Mg6PdSn2 (P-62m, hexagonal)
functional: r²SCAN
dNN(Mg–Pd): 2.67 angstrom
dNN(Mg–Sn): 3.02 angstrom

InTe (indium(II) telluride) (P63/mmc, hexagonal)
functional: AMSET without the carriers' screening of phonons (r2SCAN's bands fitted to HSE06's, with spin-orbit coupling)
Fröhlich scattering fraction for holes in the impurity-free crystal at 300 K: 93 %
thermoelectric power factor (PF) anisotropy ratio, best/worst axis, with hole doping optimized for the best axis (AMSET, T = 300 K): 5.3
doping-optimised p-type AMSET power factor along the most favourable axis at 300 K: 13.5 μW/(cm K²)
σ (p = 10¹⁹ cm⁻³, 300 K, AMSET): 176 S/cm
hole drift mobility μ computed using AMSET at a carrier density of 10¹⁹ cm⁻³ and 300 K: 110 cm²/(V s)

AlAsO4 (aluminum orthoarsenate) (Cmmm, orthorhombic)
functional: r2SCAN shifted to the HSE06 gap
refractive index n along [100] at λ = 589 nm: 1.90
index of refraction for b-polarized light (589 nm): 1.84
refractive index for 589 nm light polarised parallel to the c-axis: 1.93
experimental value: AlAsO4 (P3121): refractive index = 1.591 (at 589 nm, in the basal plane); AlAsO4 (alloy, P42/mnm): refractive index = 1.95 (at 589 nm, along c)

Cs2USeBr5 (I4mm, tetragonal)
functional: r2SCAN+U
splitting between the top valence band and the next same-spin band: 0.00 eV

Si2ON2 (Cmc21), N on Si's site
functional: HSE
(-2/-3) thermodynamic transition level above the valence band edge: 4.52 eV
(-2/-3) thermodynamic transition level below the conduction band edge: 2.07 eV

Nb2Co2AlBi (I-42d, tetragonal)
functional: r²SCAN
Nb 4d orbital occupancy per atom: 4.3
VBM-referenced center of mass of the occupied Nb 4d partial DOS: -1.97 eV
Co 3d orbital occupancy per atom: 7.9
VBM-referenced center of mass of the occupied Co 3d partial DOS: -1.56 eV
Al 3p orbital occupancy per atom: 2.4
VBM-referenced center of mass of the occupied Al 3p partial DOS: -2.00 eV

YCl3 (C2/m)
functional: r2SCAN+rVV10
me* along b: 1.2 m0
electron mass 10° off the [101] direction: 1.4 m0
electron mass 14° off the [10−1] direction: 2.1 m0

LaScIn2 (P4/mmm, tetragonal)
functional: r²SCAN
DOS spin polarization at EF: -14 %

FeNi2Te4 (C2/m, monoclinic)
functional: r²SCAN
wavenumber of the lowest-lying optical phonon at the Brillouin zone centre (negative if imaginary): 60.08 cm⁻¹

MgMn2(PO4)2F2 (P-1, triclinic)
functional: HSE
remark: without scattering by spins
HSE06 lattice thermal conductivity in the a direction at 300 K from the phonon BTE: 6.65 W/(m K)
phononic thermal conductivity κph parallel to the crystallographic b axis at 300 K from the BTE at the HSE06 level: 9.60 W/(m K)
HSE06 lattice thermal conductivity κ_lat in the c direction at 300 K from the phonon Boltzmann equation: 5.27 W/(m K)
HSE06-BTE average κ_lat at 300 K with no isotope scattering: 6.75 W/(m K)
largest eigenvalue of the κl tensor at 300 K (HSE06 + BTE): 9.63 W/(m K)

P21/c MoO2(010) on P4/nmm LaSF(001)
functional: r2SCAN+rVV10
remark: this method failed a lab check: work of separation
interface separation energy: 1.03 J/m^2

TaRhPdPt (I-4m2, tetragonal)
functional: r²SCAN
maximum ρλ over the transport axes: 12.6 ×10⁻¹⁶ Ω m²